DFT results

Crystal; Symmetry; System; Method; Remark; Result; lab value
P63/mcm Sc5Si3(0001) on Im-3m W(111); -; -; r2SCAN+rVV10; -; "work of separation 4.64 J/m²; shortest distance across the interface 2.52 Å; interfacial contact potential -0.0568 eV"; -
Be0.9Ti0.1O1.1/1L-WSe2 gate stack; -; -; dielectric-dependent PBE0; "a learned potential made the glass; this method failed its lab check"; calculated band-gap energy of the gate insulator 6.677 eV; -
hcp lanthanum metal; P6_3/mmc; -; DFT-r2SCAN; -; La quadrupolar asymmetry parameter ηQ 0.00; -
orpiment (As2S3); P21/c; S vacancy, site 4e at 0.39 0.62 0.9; DD-RSH-CAM; further charges may be stable; "transition level (2+/0) above Ev 0.73 eV; transition level (2+/0) below Ec 2.30 eV; transition level (0/2-) above Ev 2.48 eV; transition level (0/2-) below Ec 0.55 eV"; -
Na2FeO3; P-1; -; r2SCAN+U; -; formation energy from the elements -1.6 eV/atom; -
Y3Si5ON9; Pbcm; (010) facet, Y-terminated, with 2 N (out of SiON2) and 2 Y beneath, from the bulk band edges; DFT-HSE06; -; surface ionization energy 4.2 eV; -
CdThMo3O12; P63/m; -; DFT-r2SCAN; -; "root mean square atomic displacement (O, ∥ c, 298 K) 0.127 Å; rms thermal displacement of O atoms normal to the c axis at 298 K 0.123 Å"; -
MgTiCu4Zn2; P4/mmm; -; DFT-r2SCAN; -; "absorptive part of the interband relative permittivity at 3 eV 22; absorptive part of the interband relative permittivity at 5 eV 10"; -
AuHg2GaTe4; I-42m; -; DFT-r2SCAN; -; cell volume per atom 33 Å³/atom; -
La3Mg7Ge4; C2/m; -; DFT-r2SCAN; -; "Bader volume averaged over La sites 26.0 Å^3; Bader volume averaged over Mg sites 11.6 Å^3; Bader volume averaged over Ge sites 41.7 Å^3"; -
CsAgF6; R-3; -; DFT-r2SCAN; doubtful; electron effective mass m* 4.04 m0; -
MgNb2O4; Pbcm; hole-type charge carriers; HSE06+SOC; -; "S (900 K, doping 1e+18 cm⁻³) 594 uV/K; S (900 K, doping 1e+19 cm⁻³) 396 uV/K; S (900 K, doping 1e+20 cm⁻³) 208 uV/K; S (900 K, doping 1e+21 cm⁻³) 81 uV/K"; -
BaNdCo2O5; P4/mmm; -; r2SCAN+U; -; cell volume per atom 13 Å³/atom; BaNdCo2O5 (Pmmm): volume 13.04 Å³/atom (diffraction)
gadolinium(III) hydride; P6_3/mmc; (10-10) facet, terminated by a half-occupied layer of H, with GdH2 beneath; DFT-r2SCAN; -; surface energy γ 0.8 J/m²; -
TlGaTe2; I4/mcm; (110) surface, ending in half a plane of Tl over Te; r2SCAN+rVV10; -; surface energy γ 0.3 J/m²; -
Mn4Pd5Pt; C2/m; -; DFT-r2SCAN; -; magnetization M 0.0 μ_B/atom; -
Hf2ZrS3Te3; P3m1; -; vdW-DF3-opt2; -; cell volume per atom 26 Å³/atom; -
Ba3VBS7; Pnma; -; DFT-HSE06; -; calculated electronic band gap 2.2 eV; -
CuBSe2; Pna2_1; at 600 K; DFT-r2SCAN; -; "median MFP of heat-carrying phonons 69 nm; median vg of heat-carrying phonons 2.8 km/s; median τph (heat carriers) 20 ps"; -
NiPt2Cu3; Pmmm; -; SevenNet-l3i5 (machine-learned potential); -; "Voigt–Reuss–Hill shear modulus 69.55 GPa; E_VRH 184.5 GPa; Poisson's ratio (Voigt–Reuss–Hill average) 0.327; polycrystalline longitudinal sound velocity 4.449 km/s; S-wave velocity of the polycrystalline material 2.258 km/s; elastic-constant Debye temperature TD 320.6 K"; -
Mg2SSe; R-3m; at 2.5 GPa; DFT-r2SCAN; -; cell volume per atom 18 Å³/atom; -
cubic antiperovskite Sr3SnO; -; -; SevenNet-0 (machine-learned potential); -; cell volume per atom 28 Å³/atom; -
HfAg3; P4/nmm; -; DFT-r2SCAN; -; "C11 147 GPa; C12 63.1 GPa; C13 96.8 GPa; C33 119 GPa; C44 55.0 GPa; C66 30.2 GPa"; -
Ca2MnPd5Cu2; P4/mbm; -; DFT-r2SCAN; -; "average Bader charge of Ca 1.38 e; average Bader charge of Mn 0.81 e; average Bader charge of Pd -0.68 e; average Bader charge of Cu -0.08 e"; -
Ba7In(BO3)6; R-3; -; DFT-r2SCAN; -; "n(Ba 5p) per atom summed over filled states 5.9; occupied Ba 5p band centre relative to EF -10.50 eV; n(In 5s) per atom summed over filled states 0.6; occupied In 5s band centre relative to EF -6.02 eV; n(In 5p) per atom summed over filled states 0.8; occupied In 5p band centre relative to EF -4.43 eV"; -
CuAl0.125In0.875Se2; I-42d; random alloy; DFT-r2SCAN; -; formation energy from the elements -0.6 eV/atom; -
MnVO4; C2/m; -; r2SCAN+U; -; "me*[010] 0.44 m0; effective electron mass in the a direction 2.8 m0"; -
NbPtAl2; P4/mmm; +0.75% uniaxial strain along [001]; SevenNet-l3i5 (machine-learned potential); -; min. optical phonon freq. at Γ (imag. as negative) 96.91 cm^-1; -
AgZnGaTe3; Cm; (010) facet, AgZnGaTe3-terminated, with AgZnGaTe3 beneath; r2SCAN+rVV10; -; average surface stress (fxx + fyy)/2 (positive in tension) 0.5 N/m; -
ZrSnTe4; Cmc21; at 1.5 GPa; r2SCAN+rVV10; -; "a-axis length 4.045 Å; b-axis lattice constant 15.94 Å; lattice parameter c 11.34 Å; mass density 6.540 g/cm^3; mean nearest-neighbor separation 2.825 Å; mean distance between the tin site and the 4 closest atoms 2.865 Å"; -
Ta2Rh3Pd3; Pmmm; -; DFT-r2SCAN; -; formation energy from the elements -0.5 eV/atom; -
BaPd12Si6; R-3m; -; DFT-r2SCAN; -; bulk elastic modulus 117 GPa; -